According to lab measurements, Co3H8C2S2O10 (P21/c, 50 atoms per cell, 298 K, diffraction) has a unit-cell volume of 477.7 Å³.
In the laboratory, BaLi2P2O7 (C2/c, Z = 8, 293 K, diffraction) shows a unit-cell volume of 1230 Å³.